Computed values

With r2SCAN, we obtain for Pt1 Sc1 Sn1 (P$\bar{6}$2c) a V/N of 19.4 Å³/atom. As measured, it has a volume of 19.13 Å³/atom (diffraction).